Calculated properties

Q: What does r2SCAN+rVV10 give for K3P7 [P4_1, No. 76]?
A: The hull distance is 0.0 meV atom⁻¹, the E_coh is 3.25 eV per atom and the mass per unit volume is 2.01 g/cc.

Q: What does r²SCAN give for silver(I) thiocyanate (AgSCN) [C2/c, No. 15]?
A: The hull distance is 268 meV atom⁻¹, the E_coh is 4.34 eV per atom and the mass per unit volume is 3.85 g/cc.
Experiment gives it a density of 3.746 g/cm³.

Task: estimate the r²SCAN result for Li3TbY2S6 [C2/m] (remark: 4f levels left out).
Answer: hull distance 0.0 meV atom⁻¹ and mass per unit volume 3.71 g/cc

Task: estimate the r²SCAN result for Rb4Np3PuO12 [Fmmm].
Answer: hull distance 49 meV atom⁻¹, E_coh 5.61 eV per atom, mass per unit volume 7.65 g/cc and DFT+SOC formation energy -2.973 eV per atom

Q: What does r2SCAN+rVV10 give for HgScF5 [Immm]?
A: The hull distance is 65 meV atom⁻¹, the E_coh is 4.43 eV per atom, the mass per unit volume is 5.04 g/cc and the DFT+SOC formation energy is -3.084 eV per atom.

Q: What does r2SCAN+U+rVV10 give for ScCuTlBr6 [C2, No. 5]?
A: The hull distance is 49 meV atom⁻¹, the mass per unit volume is 4.73 g/cc and the DFT+SOC formation energy is -1.168 eV per atom.

Task: estimate the r²SCAN result for Sr2ZnRhO6 [I4/m].
Answer: hull distance 0.0 meV atom⁻¹, E_coh 4.66 eV per atom and mass per unit volume 5.97 g/cc

Q: What does r²SCAN give for PuCr2Na2S6 [C2/m, No. 12]?
A: The hull distance is 15 meV atom⁻¹, the E_coh is 4.14 eV per atom, the mass per unit volume is 4.23 g/cc and the DFT+SOC formation energy is -1.418 eV per atom.

Task: estimate the r²SCAN result for RbSc(CO3)2 [C2/c].
Answer: hull distance 11 meV atom⁻¹, E_coh 5.96 eV per atom and mass per unit volume 3.12 g/cc

Q: What does r2SCAN+rVV10 give for C10H18F6N4Si [P2_1/c, No. 14]?
A: The hull distance is 163 meV atom⁻¹, the E_coh is 4.53 eV per atom and the mass per unit volume is 1.71 g/cc.

Q: What does r2SCAN+rVV10 give for AuRbCsAs [P2_1/m, No. 11]?
A: The hull distance is 1 meV atom⁻¹, the E_coh is 2.72 eV per atom, the mass per unit volume is 6.04 g/cc and the DFT+SOC formation energy is -0.597 eV per atom.

Task: estimate the r2SCAN+U result for MnMgCa3O6 [R-3c, No. 167].
Answer: hull distance 0.0 meV atom⁻¹ and mass per unit volume 3.88 g/cc

Task: estimate the r²SCAN result for zinc-blende ZnSe [F-43m].
Answer: hull distance 0.0 meV atom⁻¹, E_coh 2.85 eV per atom and mass per unit volume 5.27 g/cc
When it is measured, the cohesive energy is 2.58 eV per atom (heats of formation) and the density is 5.26 g/cm³ (theoretical density).

Q: What does r²SCAN give for TlEuS2O8 [P2/c, No. 13]?
A: The hull distance is 0.0 meV atom⁻¹, the E_coh is 4.66 eV per atom, the mass per unit volume is 5.05 g/cc and the DFT+SOC formation energy is -1.907 eV per atom.

Q: What does r2SCAN+rVV10 give for ThSrBa2Te7 [Imm2, No. 44]?
A: The hull distance is 52 meV atom⁻¹, the E_coh is 4.27 eV per atom, the mass per unit volume is 6.01 g/cc and the DFT+SOC formation energy is -1.516 eV per atom.

Task: estimate the r2SCAN+U result for Sn5Mn3Li4O16 [Cm, No. 8].
Answer: hull distance 26 meV atom⁻¹, mass per unit volume 5.43 g/cc and DFT+SOC formation energy -2.036 eV per atom

Q: What does r2SCAN+rVV10 give for Cs3SbO4 [Pnma, No. 62]?
A: The hull distance is 0.0 meV atom⁻¹, the E_coh is 3.84 eV per atom, the mass per unit volume is 4.89 g/cc and the DFT+SOC formation energy is -1.766 eV per atom.

Task: estimate the r2SCAN+U result for PuCuF6 [P-1, No. 2].
Answer: hull distance 77 meV atom⁻¹ and mass per unit volume 5.90 g/cc

Q: What does r²SCAN give for Zr3Pt3As4 [I-43d]?
A: The hull distance is 85 meV atom⁻¹, the E_coh is 5.55 eV per atom, the mass per unit volume is 10.37 g/cc and the DFT+SOC formation energy is -0.988 eV per atom.

Task: estimate the r²SCAN result for Chevrel-phase Mo3MgSe4 [P-1, No. 2].
Answer: hull distance 0.0 meV atom⁻¹, E_coh 4.38 eV per atom and mass per unit volume 6.24 g/cc

Task: estimate the r2SCAN+rVV10 result for Ag3IBr6 [P2_1, No. 4].
Answer: hull distance 60 meV atom⁻¹, E_coh 2.22 eV per atom, mass per unit volume 5.04 g/cc and DFT+SOC formation energy -0.234 eV per atom

Q: What does r2SCAN+rVV10 give for In5Se5Cl [P2_1/m, No. 11]?
A: The hull distance is 16 meV atom⁻¹, the E_coh is 3.29 eV per atom and the mass per unit volume is 5.75 g/cc.

Q: What does r2SCAN+rVV10 give for RhI2Cl [C2/m, No. 12]?
A: The hull distance is 13 meV atom⁻¹, the E_coh is 3.05 eV per atom, the mass per unit volume is 5.50 g/cc and the DFT+SOC formation energy is -0.529 eV per atom.

Q: What does r2SCAN+rVV10 give for CeTl2Br2Cl4 [C2/m, No. 12]?
A: The hull distance is 44 meV atom⁻¹, the E_coh is 3.62 eV per atom, the mass per unit volume is 5.06 g/cc and the DFT+SOC formation energy is -1.662 eV per atom.

Task: estimate the r²SCAN result for KTl2AgF8 [Pmmm].
Answer: hull distance 38 meV atom⁻¹, E_coh 3.29 eV per atom, mass per unit volume 6.75 g/cc and DFT+SOC formation energy -2.026 eV per atom

Task: estimate the r²SCAN result for Ba2NF [R3m].
Answer: hull distance 20 meV atom⁻¹, E_coh 4.38 eV per atom and mass per unit volume 5.62 g/cc

Q: What does r²SCAN give for Zr2AgBaF11 [I4_1/a, No. 88]?
A: The hull distance is 0.0 meV atom⁻¹, the E_coh is 5.48 eV per atom and the mass per unit volume is 5.16 g/cc.

Q: What does r2SCAN+rVV10 give for W3MoTe4Se4 [P3m1]?
A: The hull distance is 42 meV atom⁻¹, the E_coh is 4.70 eV per atom, the mass per unit volume is 8.85 g/cc and the DFT+SOC formation energy is -0.348 eV per atom.

Task: estimate the r2SCAN+rVV10 result for scandium(III) telluride (Sc2Te3) [R-3m, No. 166].
Answer: hull distance 58 meV atom⁻¹, E_coh 4.57 eV per atom, mass per unit volume 5.24 g/cc and DFT+SOC formation energy -1.375 eV per atom
Experiment gives Sc2Te3 (phase not stated) a cohesive energy of 4.38 eV per atom (heats of formation) and a density of 5.29 g/cm³.

Q: What does r2SCAN+rVV10 give for NaGaSiSe4 [Cmcm]?
A: The hull distance is 46 meV atom⁻¹, the E_coh is 3.59 eV per atom and the mass per unit volume is 4.09 g/cc.

Task: estimate the r2SCAN+rVV10 result for uranyl metaborate (UB2O6) [C2/c, No. 15].
Answer: hull distance 0.0 meV atom⁻¹, E_coh 6.85 eV per atom, mass per unit volume 5.27 g/cc and DFT+SOC formation energy -2.895 eV per atom
Experiment gives UB2O6 (C2/c) a density of 5.1 g/cm³ (calculated from X-ray cell, X-ray diffraction) and a formation enthalpy of -2543 kJ/mol (298.15 K, reaction calorimetry).

Task: estimate the r2SCAN+U result for FeSnWO6 [C2/c].
Answer: hull distance 100 meV atom⁻¹ and mass per unit volume 7.44 g/cc